Computed values

With DFT-LDA, we obtain for Tl₂SCl₄IBr in I4mm a cell volume per atom of 25.3 Å3/atom.
With optB88-vdW, we obtain for Ge₅C₃ in I4̄2m a cell volume per atom of 15.1 Å3/atom.
Experimentally, Zr3O (R-3c) has a volume of 17.83 Å³/atom (diffraction). With r2SCAN meta-GGA, we obtain for Zr3O in P6322 a cell volume per atom of 18.0 Å3/atom.
Calculations on IrSi₆₄ in R3̄m with r2SCAN meta-GGA yield a cell volume per atom of 20.0 Å3/atom.